[HSE06 hybrid DFT] trigonal Cu2YbEuSb2 (P-3m1): calculated band gap Eg = 0.0 eV
[r2SCAN + SOC] tetragonal ZnMgSi2P4 (I-4), electron carriers: (S²σ/τ)_max at T = 300 K subject to abs(S) ≥ 100 μV/K = 2.6 ×10¹⁰ W/(m K² s), (S²σ/τ)_max at T = 600 K subject to abs(S) ≥ 100 μV/K = 24 ×10¹⁰ W/(m K² s), (S²σ/τ)_max at T = 900 K subject to abs(S) ≥ 100 μV/K = 50 ×10¹⁰ W/(m K² s)
[r2SCAN meta-GGA] Sr2RhO4 (I4/mmm), (001) surface, ending in O over Sr: scalar surface stress ½ Tr f (positive if tensile) = 1.6 N/m
[MACE-MPA-0 (machine-learned potential)] YC2 (Cmmm) (remark: doubtful: the cells may differ in a second way, such as a distortion that only some of them made, so their differences needn't come from the stated change): average volume per atom = 11 Å³/atom; vs experiment: YC2 (I4/mmm): volume 13.95 Å³/atom (diffraction)
[r2SCAN+rVV10 shifted to the HSE06 gap] cubic Al4SbAs3 (P-43m): long-wavelength refractive index = 2.94, ε_inf = 8.64, optical constant n at 589 nm = 3.23, photon energy at which the direct absorption coefficient reaches 1 μm⁻¹ = 2.56 eV, calculated absorption onset relative to the band gap = 1.20 eV, photon energy at which the direct absorption coefficient reaches 10 μm⁻¹ = 3.17 eV
[r2SCAN meta-GGA] trigonal Ag6Rh3Ba14 (P3m1): average QTAIM charge of Ba = 1.00 e, average QTAIM charge of Rh = -1.80 e, average QTAIM charge of Ag = -1.42 e
[HSE06 + SOC] CaInNbO5 (C2/c), electrons: (S²σ/τ)_max at T = 300 K subject to abs(S) ≥ 100 μV/K = 3.0 ×10¹⁰ W/(m K² s)
[r2SCAN meta-GGA] orthorhombic MgCu2SiSe2S2 (Fmm2): electron effective mass m* = 0.25 m0
[r2SCAN + SOC] monoclinic Bi2CaO4 (C2/m): spin-orbit-induced spin splitting in the valence band = 0.00 meV, valence-band spin-splitting coefficient α = 0.00 eV Å, magnitude of the conduction-band spin splitting = 0.00 meV, CB spin-splitting coefficient α = 0.00 eV Å
[PET-OMat-S (machine-learned potential)] Ta4Nb2MoW5 (I4mm): B0 = 231 GPa
[r2SCAN+U] trigonal CoMgTeO6 (P-31c), T = 600 K: cubic anharmonic force as a percentage of the harmonic force at classical thermal displacements = 19, percentage share of four-phonon interactions in the scattering of heat-conducting phonons = 5, coherence contribution to lattice thermal conductivity in percent = 12
[r2SCAN+U] Pb2TiVO6 (Ima2), (010) surface: work function = 3.9 eV
[r2SCAN+rVV10] monoclinic MnK2Sb2Se6 (C2/m): 3d-projected local density of states at the Fermi level per eV per manganese atom = 0.43, 5s-projected local density of states at the Fermi level per eV per antimony atom = 0.36, 5p-projected local density of states at the Fermi level per eV per antimony atom = 0.043, 4p-projected local density of states at the Fermi level per eV per selenium atom = 0.60
[mBEEF] monoclinic Ni7Rh3 (C2/m): density of states within about 0.2 eV of the Fermi energy = 0.962 states/eV per atom, spin polarization near the Fermi level = -53.73 %, largest local magnetic moment (spin contribution) = 0.916 μB
[r2SCAN meta-GGA] trigonal WAlInSe6 (P-31c): calculated density = 6.285 g/cm3, average nearest-neighbour interatomic distance = 2.538 Å, unit cell dimension a = 6.518 Å, unit cell dimension c = 11.48 Å, average Se-site bond length (2 nearest neighbors) = 2.511 Å
[r2SCAN+rVV10] rhombohedral PuNaTe2 (R-3m): magnetic polarization J = 0.45 T, DOS spin polarization at EF = 100 %
[r2SCAN+rVV10] Sr2BiSbSe5 (Cmc21): density of states at the Fermi energy including spin-orbit interaction = 0.06 per eV per atom
[vdW-DF] tetragonal CuRu (P4mm): density of states within about 0.2 eV of the Fermi energy = 1.079 states/eV per atom
[r2SCAN meta-GGA] monoclinic Ir3SnTe5 (P2/m): specific surface energy of the easiest face in its most favourable termination = 0.60 J/m^2, work function Φ for the most stable facet and termination = 4.85 eV, iridium share of the lowest-energy facet viewed down the surface normal = 16 %
[r2SCAN meta-GGA] tetragonal Au2CdF8 (P4/mcc): Frohlich constant for electrons = 4.30, stabilisation energy of the electron polaron = 158 meV, polaron effective mass m*p (electron) = 5.0 m0, mean longitudinal optical phonon energy = 34 meV
[r2SCAN+rVV10 and r2SCAN] tetragonal CH5B9Br5Cs (P4/nmm): strongest IR peak position = 996 cm-1, integrated molar absorption coefficient of the strongest IR band = 433 km/mol, sum of infrared (IR) band intensities = 1856 km/mol, maximum polar LO phonon wavenumber = 3254 cm-1
[G0W0+BSE] tetragonal Y2SO6 (I-42m): Eb^exc of the direct-exciton ground state = 1.169 eV, excitation energy of the lowest-lying bright excitonic state = 6.558 eV, refractive index at λ = 589 nm from the Bethe–Salpeter equation = 1.851
[DFT (PBEsol)] hexagonal CuRbTe (P63/mmc): lowest q = 0 optical phonon frequency ν_opt (minus sign if imaginary) = 32.94 cm-1
[r2SCAN+rVV10] alpha-MoO3 (Pnma), at 600 K: lattice thermal conductivity = 4.4 W/(m K), lattice thermal conductivity without isotope scattering = 4.4 W/(m K), phonon thermal conductivity for a grain size of 100 nm = 3.8 W/(m K), lattice thermal diffusivity = 1.5 mm²/s, CV/V = 3.01 MJ/(m³ K), heat-capacity-weighted anharmonic linewidth (% of frequency) = 4.5